Simulation summary

Calculations on Mo₂Ta (I4/mmm, #139) with PET-OMAD-S (machine-learned potential) yield a mean atomic volume of 16.0 Å3/atom.

With GGA-PBE, we obtain for rocksalt NbC ((001) in-plane biaxial strain of +3%) a mean atomic volume of 11.8 Å3/atom. In experiments on unstrained NbC (Fm-3m), the volume is 11.16 Å³/atom (diffraction).

With r2SCAN+rVV10, we obtain for RbBF₄ (I4₁/amd, #141) a mean atomic volume of 14.3 Å3/atom. Experimentally, RbBF4 (Pnma) has a volume of 15.61 Å³/atom (diffraction).

Calculations on face-centered cubic Pt with r²SCAN yield a mean atomic volume of 15.3 Å3/atom. Experimentally, it has a volume of 15.08 Å³/atom (diffraction).

With GFN1-xTB (tight binding), we obtain for Ge5Si3 (P3m1) (+1.2% biaxial strain in the (0001) plane) a mean atomic volume of 23.7 Å3/atom.

Calculations on V₂ZrHfN₄ (Cmmm, #65) with PET-OMat-S (machine-learned potential) (remark: not the ground state) yield a mean atomic volume of 10.6 Å3/atom.

Calculations on Mg₃As₂ (C2/m, #12) with GGA-PBEsol yield a mean atomic volume of 21.0 Å3/atom. Experiment gives Mg3As2 (Pn-3m) a volume of 22.70 Å³/atom (diffraction).

Calculations on AlMg₁₄Sb (P6̄m2, #187) ((101̄0) in-plane biaxial strain of -2.4%) with BLYP yield a mean atomic volume of 22.6 Å3/atom.

With r²SCAN, we obtain for Ru₃UB₂ (P6/mmm, #191) a mean atomic volume of 12.9 Å3/atom. Experimentally, it has a volume of 12.81 Å³/atom (diffraction).

With r²SCAN, we obtain for CrCuSrF₇ (Imma, #74) a mean atomic volume of 13.9 Å3/atom.

With r²SCAN, we obtain for PtLa₄BaSi₄ (Cmcm, #63) a mean atomic volume of 26.9 Å3/atom.

With GGA-PBEsol, we obtain for O3-CoNaO₂ (pressure: 5 GPa) a mean atomic volume of 9.0 Å3/atom.

With r²SCAN, we obtain for Pt₂NaTe (R3̄m, #166) a mean atomic volume of 23.3 Å3/atom.

With r²SCAN, we obtain for MoTaN (R3m, #160) a mean atomic volume of 12.7 Å3/atom. In the lab, MoTaN (P4/nmm) shows a volume of 12.34 Å³/atom (diffraction).

Calculations on beta-cristobalite SiO2 (I-42d) (+2% biaxial strain in the (001) plane) with non-SCC DFTB (tight binding) yield a mean atomic volume of 14.5 Å3/atom. When unstrained SiO2 (P3221) is measured, the volume is 12.56 Å³/atom (298 K, diffraction).

With r²SCAN, we obtain for Th₂Li₂CAs₂ (R3̄m, #166) a mean atomic volume of 21.0 Å3/atom.

Calculations on Y2AsTe (R-3m) with r2SCAN+rVV10 yield a mean atomic volume of 26.7 Å3/atom.

With r²SCAN, we obtain for ScCo2Ge2 (I4/mmm) a mean atomic volume of 14.6 Å3/atom.

Calculations on Ni₆Ge₂Si (P6̄2m, #189) with GGA-PBE yield a mean atomic volume of 11.9 Å3/atom.

Calculations on NiAs-type TiTe with GGA-PBE yield a mean atomic volume of 21.4 Å3/atom. As measured, it has a volume of 20.34 Å³/atom (diffraction).

Calculations on Ba₂TlTeO₆ (R3̄, #148) with r²SCAN yield a mean atomic volume of 15.8 Å3/atom.

With PW91, we obtain for diamond-cubic Ge (Fd-3m) (+1.5% biaxial strain in the (001) plane) a mean atomic volume of 24.4 Å3/atom. In the lab, unstrained Ge (Fd-3m) shows a volume of 22.64 Å³/atom (298 K, diffraction).

Calculations on Hg₃S₂Te (C2, #5) (ordered C2 structure with 27% unlike-atom pairs) with MACE-MPA-0+D3(BJ) (machine-learned potential) yield a mean atomic volume of 26.2 Å3/atom.

With r2SCAN+D4, we obtain for 2H-SiC (P63mc) (+3% biaxial strain in the (0001) plane) a mean atomic volume of 10.8 Å3/atom. In experiments on unstrained SiC (P63mc), the volume is 10.34 Å³/atom (diffraction).